When GaTi3 (P63/mmc) is measured, the volume is 16.54 Å³/atom (diffraction). With r²SCAN, we obtain for GaTi3 in I4/mmm, no. 139 a V/N of 16.4 A^3/atom. With r²SCAN, we obtain for Cu7Ge in Fm-3m, no. 225 a V/N of 11.9 A^3/atom. In the lab, Ag(C6H4N2)2(NO3) (C2) shows a volume of 11.46 Å³/atom (293 K, diffraction). Calculations on Ag(C6H4N2)2(NO3) in C2, no. 5 with r²SCAN+rVV10 yield a V/N of 10.5 A^3/atom. Calculations on Cd5Al4S11 in C2 with r²SCAN+rVV10 yield a V/N of 23.0 A^3/atom.